Q: What does DD-RSH-CAM give for Mg_Sc in cubic O6ScY3 [Ia-3, no. 206]?
A: The trap level E_t − E_v (1+/1-) is 1.84 eV and the trap depth E_c − E_t (1+/1-) is 4.89 eV.

Q: What does r²SCAN give for orthorhombic In3MgSr2 [Fmmm, no. 69]?
A: The distance between the nearest magnesium and indium atoms is 2.90 angstrom, the NN In–In separation is 2.93 angstrom and the distance between the nearest strontium and indium atoms is 3.56 angstrom.

Task: estimate the a hybrid's calculation of manganese's light (HSE06 ΔSCF on r2SCAN+U's structure, scaled to measurement) result for monoclinic Ca2O8Ti3 [C2/m, no. 12].
Answer: Mn²⁺ emission energy 1.799 eV

Q: What does r²SCAN give for anti-bixbyite magnesium nitride?
A: The atomic volume is 12.2 Å^3/atom.

Q: What does r2SCAN+U give for triclinic BiFeO5V [P-1, no. 2]?
A: The electron effective mass m_e* at 18° to [101] is 2.8 m_e, the electron effective mass m_e* at 9° to [11−1] is 4.8 m_e and the electron effective mass m_e* at 17° to [011] is 12 m_e.

Q: What does r2SCAN + SOC give for valence-band holes in orthorhombic epsilon-gallium oxide (remark: The holes are so heavy that they may hop rather than move in bands, which the calculation assumes)?
A: The thermopower S with 1e+18 carriers/cm³ at 600 K is 830 μV/K, the thermopower S with 1e+19 carriers/cm³ at 600 K is 632 μV/K, the thermopower S with 1e+20 carriers/cm³ at 600 K is 434 μV/K and the thermopower S with 1e+21 carriers/cm³ at 600 K is 237 μV/K.

Q: What does r2SCAN+rVV10 with HSE06 band edges give for the monoclinic ScNbO4 (110)/cubic TiCoSb (110) interface?
A: The valence-band edge of ScNbO4 above that of TiCoSb is -3.45 eV and the conduction-band edge of ScNbO4 above that of TiCoSb is 0.29 eV.

Q: What does r2SCAN with HSE06 band edges give for Va_In in triclinic In4O12Sn3 [P1, no. 1] (under growth conditions most conducive to the defect, on the 1a site at (0, 0, 0))?
A: The formation energy E_f of the defect with charge +2 for a Fermi level at the top of the valence band is 2.25 eV, the formation energy E_f of the defect with charge +1 for a Fermi level at the top of the valence band is 3.39 eV, the formation energy E_f of the defect with charge 0 for a Fermi level at the top of the valence band is 5.09 eV and the formation energy E_f of the defect with charge -3 for a Fermi level at the top of the valence band is 10.97 eV.